With r²SCAN, we obtain for Sc₂Si₃ (Fdd2) an electric field gradient Vzz at Sc of 0.70 ×10²¹ V/m², an electric field gradient asymmetry η at the scandium nucleus of 0.32, a modulus of the scandium nuclear quadrupole coupling e²Qq/h of 3.73 MHz and a highest Sc NQR frequency of 0.791 MHz.
Calculations on Ti₂CrIr (P4/mmm) with r²SCAN yield an electric field gradient Vzz at Ti of 1.33 ×10²¹ V/m², an electric field gradient asymmetry η at the titanium nucleus of 0.79, a modulus of the titanium nuclear quadrupole coupling e²Qq/h of 7.93 MHz, a highest Ti NQR frequency of 1.58 MHz, an electric field gradient Vzz at Cr of -2.84 ×10²¹ V/m² and an electric field gradient asymmetry η at the chromium nucleus of 0.00.
With r2SCAN+rVV10, we obtain for Ba₂SeCl₂ (P3̄m1) an electric field gradient Vzz at Cl of 0.198 ×10²¹ V/m², an electric field gradient asymmetry η at the chlorine nucleus of 0.00, a modulus of the chlorine nuclear quadrupole coupling e²Qq/h of 0.392 MHz and a highest Cl NQR frequency of 0.196 MHz.
Calculations on RhAu₃Zn₇ (Cmcm) with r²SCAN yield an electric field gradient Vzz at Rh of -9.41 ×10²¹ V/m² and an electric field gradient asymmetry η at the rhodium nucleus of 0.43.
Calculations on C₅H₆N₂O₂S (P1̄) with r2SCAN+rVV10 yield an electric field gradient Vzz at S of 2.39 ×10²¹ V/m², an electric field gradient asymmetry η at the sulfur nucleus of 0.47, a modulus of the sulfur nuclear quadrupole coupling e²Qq/h of 4.00 MHz and a highest S NQR frequency of 2.07 MHz.
With r2SCAN+rVV10, we obtain for KTlGeSe₃ (C2/m) an electric field gradient Vzz at K of 1.36 ×10²¹ V/m², an electric field gradient asymmetry η at the potassium nucleus of 0.39, a modulus of the potassium nuclear quadrupole coupling e²Qq/h of 1.98 MHz, a highest K NQR frequency of 1.02 MHz, an electric field gradient Vzz at Tl of -9.22 ×10²¹ V/m² and an electric field gradient asymmetry η at the thallium nucleus of 0.32.
Calculations on Mg₂Ag₄Zn₃ (C2/m) with r²SCAN yield an electric field gradient Vzz at Mg of 0.35 ×10²¹ V/m², an electric field gradient asymmetry η at the magnesium nucleus of 0.29, a modulus of the magnesium nuclear quadrupole coupling e²Qq/h of 1.68 MHz and a highest Mg NQR frequency of 0.495 MHz.
With r2SCAN+U, we obtain for SrLaMnNbO₆ (Pc) an electric field gradient Vzz at Nb of -1.24 ×10²¹ V/m², an electric field gradient asymmetry η at the niobium nucleus of 0.70, a modulus of the niobium nuclear quadrupole coupling e²Qq/h of 9.58 MHz and a highest Nb NQR frequency of 1.53 MHz.
With r²SCAN, we obtain for NiCuAl (Cmcm) an electric field gradient Vzz at Ni of -1.95 ×10²¹ V/m², an electric field gradient asymmetry η at the nickel nucleus of 0.29, a modulus of the nickel nuclear quadrupole coupling e²Qq/h of 7.65 MHz, a highest Ni NQR frequency of 3.88 MHz, an electric field gradient Vzz at Cu of -0.90 ×10²¹ V/m² and an electric field gradient asymmetry η at the copper nucleus of 0.35.
Calculations on La₂CoGeO₆ (P2₁/c) with r2SCAN+U yield an electric field gradient Vzz at La of -11.0 ×10²¹ V/m², an electric field gradient asymmetry η at the lanthanum nucleus of 0.26, a modulus of the lanthanum nuclear quadrupole coupling e²Qq/h of 54.8 MHz, a highest La NQR frequency of 11.7 MHz, an electric field gradient Vzz at Co of 10.2 ×10²¹ V/m² and an electric field gradient asymmetry η at the cobalt nucleus of 0.16.
With r²SCAN, we obtain for Y₂Ir₄AlGe₃ (P4̄m2) an electric field gradient Vzz at Y of 3.03 ×10²¹ V/m², an electric field gradient asymmetry η at the yttrium nucleus of 0.45, an electric field gradient Vzz at Al of -1.07 ×10²¹ V/m², an electric field gradient asymmetry η at the aluminum nucleus of 0.00, a modulus of the aluminum nuclear quadrupole coupling e²Qq/h of 3.80 MHz and a highest Al NQR frequency of 1.14 MHz.
With r2SCAN+U+rVV10, we obtain for TlCaCrCl₆ (P3̄1c) an electric field gradient Vzz at Cr of -0.121 ×10²¹ V/m², an electric field gradient asymmetry η at the chromium nucleus of 0.01, a modulus of the chromium nuclear quadrupole coupling e²Qq/h of 0.440 MHz, a highest Cr NQR frequency of 0.220 MHz, an electric field gradient Vzz at Cl of 11.3 ×10²¹ V/m² and an electric field gradient asymmetry η at the chlorine nucleus of 0.44.
Calculations on Li6Pt2Cu (R-3m) with r²SCAN yield an electric field gradient Vzz at Li of 0.10 ×10²¹ V/m², an electric field gradient asymmetry η at the lithium nucleus of 0.01, a modulus of the lithium nuclear quadrupole coupling e²Qq/h of 0.100 MHz, a highest Li NQR frequency of 0.050 MHz, an electric field gradient Vzz at Cu of -7.29 ×10²¹ V/m² and an electric field gradient asymmetry η at the copper nucleus of 0.00.
With r²SCAN, we obtain for α-BeO an electric field gradient Vzz at Be of 0.03 ×10²¹ V/m², an electric field gradient asymmetry η at the beryllium nucleus of 0.00, a modulus of the beryllium nuclear quadrupole coupling e²Qq/h of 0.038 MHz, a highest Be NQR frequency of 0.019 MHz, an electric field gradient Vzz at O of 0.115 ×10²¹ V/m² and an electric field gradient asymmetry η at the oxygen nucleus of 0.00. In the lab, it shows a quadrupole coupling of 0.0394 MHz (for Be, for ⁹Be, by nuclear magnetic resonance, on a single crystal).
Calculations on KCaPuCl₆ (P3̄1c) with r2SCAN+U yield an electric field gradient Vzz at K of -0.08 ×10²¹ V/m², an electric field gradient asymmetry η at the potassium nucleus of 0.57, a modulus of the potassium nuclear quadrupole coupling e²Qq/h of 0.117 MHz, a highest K NQR frequency of 0.061 MHz, an electric field gradient Vzz at Ca of 0.51 ×10²¹ V/m² and an electric field gradient asymmetry η at the calcium nucleus of 0.21.
With r²SCAN, we obtain for ZnSi₆₄ (P4̄3m) an electric field gradient Vzz at Zn of 0.00 ×10²¹ V/m².
Calculations on ScAlCO (R3̄m) with r²SCAN yield an electric field gradient Vzz at O of 1.07 ×10²¹ V/m², an electric field gradient asymmetry η at the oxygen nucleus of 0.00, a modulus of the oxygen nuclear quadrupole coupling e²Qq/h of 0.662 MHz and a highest O NQR frequency of 0.199 MHz.
With r2SCAN+rVV10, we obtain for Bi₂GeS₄ (Pnma) an electric field gradient Vzz at Ge of -11.6 ×10²¹ V/m², an electric field gradient asymmetry η at the germanium nucleus of 0.04, a modulus of the germanium nuclear quadrupole coupling e²Qq/h of 54.9 MHz and a highest Ge NQR frequency of 9.14 MHz.
With r²SCAN, we obtain for Ba₂Pd₇ZnP₃ (I4̄m2) an electric field gradient Vzz at Ba of 8.15 ×10²¹ V/m², an electric field gradient asymmetry η at the barium nucleus of 0.08, a modulus of the barium nuclear quadrupole coupling e²Qq/h of 46.5 MHz, a highest Ba NQR frequency of 23.3 MHz, an electric field gradient Vzz at Zn of 0.17 ×10²¹ V/m² and an electric field gradient asymmetry η at the zinc nucleus of 0.00.
With r2SCAN+rVV10, we obtain for Tl₂BaI₄ (Cmmm) an electric field gradient Vzz at Tl of 1.74 ×10²¹ V/m², an electric field gradient asymmetry η at the thallium nucleus of 0.51, an electric field gradient Vzz at Ba of 1.70 ×10²¹ V/m², an electric field gradient asymmetry η at the barium nucleus of 0.83, a modulus of the barium nuclear quadrupole coupling e²Qq/h of 9.70 MHz and a highest Ba NQR frequency of 5.38 MHz.
With r²SCAN, we obtain for YScCu₂As₄ (P4mm) an electric field gradient Vzz at Y of 1.84 ×10²¹ V/m², an electric field gradient asymmetry η at the yttrium nucleus of 0.00, an electric field gradient Vzz at Sc of 0.28 ×10²¹ V/m², an electric field gradient asymmetry η at the scandium nucleus of 0.00, a modulus of the scandium nuclear quadrupole coupling e²Qq/h of 1.48 MHz and a highest Sc NQR frequency of 0.316 MHz.
With r2SCAN+rVV10, we obtain for Cs₄AgBr₂Cl (P2/m) an electric field gradient Vzz at Ag of 0.44 ×10²¹ V/m², an electric field gradient asymmetry η at the silver nucleus of 0.43, an electric field gradient Vzz at Cl of -0.21 ×10²¹ V/m², an electric field gradient asymmetry η at the chlorine nucleus of 0.14, a modulus of the chlorine nuclear quadrupole coupling e²Qq/h of 0.422 MHz and a highest Cl NQR frequency of 0.212 MHz.
Calculations on Mg2Pt5Cu (I4/mmm) with r²SCAN yield an electric field gradient Vzz at Mg of 0.68 ×10²¹ V/m², an electric field gradient asymmetry η at the magnesium nucleus of 0.44, a modulus of the magnesium nuclear quadrupole coupling e²Qq/h of 3.26 MHz, a highest Mg NQR frequency of 0.945 MHz, an electric field gradient Vzz at Cu of -2.07 ×10²¹ V/m² and an electric field gradient asymmetry η at the copper nucleus of 0.00.
Calculations on LaAlSn (P6̄m2) with r²SCAN yield an electric field gradient Vzz at La of 2.83 ×10²¹ V/m², an electric field gradient asymmetry η at the lanthanum nucleus of 0.00, a modulus of the lanthanum nuclear quadrupole coupling e²Qq/h of 14.1 MHz, a highest La NQR frequency of 3.02 MHz, an electric field gradient Vzz at Al of -0.73 ×10²¹ V/m² and an electric field gradient asymmetry η at the aluminum nucleus of 0.00.